Formula	Symmetry	Theory	Result	experimental value
GaYLuSbO7	Imma	DFT-r2SCAN	G 107 GPa; elastic modulus 271 GPa	-
CdTl2Br8	C2/m	r2SCAN+rVV10	G 8 GPa; elastic modulus 20 GPa	-
monoclinic LaPO4	-	DFT-r2SCAN	G 54 GPa; elastic modulus 139 GPa	shear modulus 52 GPa (monazite), Young's modulus 133 GPa (polycrystal)
Co2Ca2As2N	C2/m	DFT-r2SCAN	G 41.2 GPa; elastic modulus 104 GPa; ν 0.26; calculated density 5.09 g/cc; bulk modulus 70.5 GPa; elastic anisotropy index Aᵁ 0.94	-
Hf2Tb2O5Se2	I4/mmm	DFT-r2SCAN	G 58 GPa; elastic modulus 150 GPa	-
ZrYLa2As4	P2/m	r2SCAN+rVV10	G 54.7 GPa; elastic modulus 136 GPa; ν 0.24; calculated density 6.20 g/cc; bulk modulus 87.5 GPa; elastic anisotropy index Aᵁ 0.95	-
FeB3	P2_1/m	DFT-PBEsol	G 218 GPa; elastic modulus 526 GPa	-
Au4Ba3Sb2	C2/m	r2SCAN+rVV10	G 24.9 GPa; elastic modulus 64.6 GPa; ν 0.30; calculated density 8.96 g/cc; bulk modulus 50.9 GPa; elastic anisotropy index Aᵁ 0.26	-
MgCaLiSiN3	C2/m	DFT-r2SCAN	G 72.4 GPa; elastic modulus 178 GPa; ν 0.23; calculated density 2.90 g/cc; bulk modulus 110 GPa; elastic anisotropy index Aᵁ 0.29	-
Al2VSe4	P-3m1	r2SCAN+rVV10	G 20 GPa; elastic modulus 52 GPa	-
Ce4CaBa3As8	R-3m	r2SCAN+rVV10	G 33 GPa; elastic modulus 84 GPa	-
UP2S7	Fddd	r2SCAN+rVV10	G 11.3 GPa; elastic modulus 27.9 GPa; ν 0.24; calculated density 3.39 g/cc; bulk modulus 15.8 GPa; elastic anisotropy index Aᵁ 1.6	-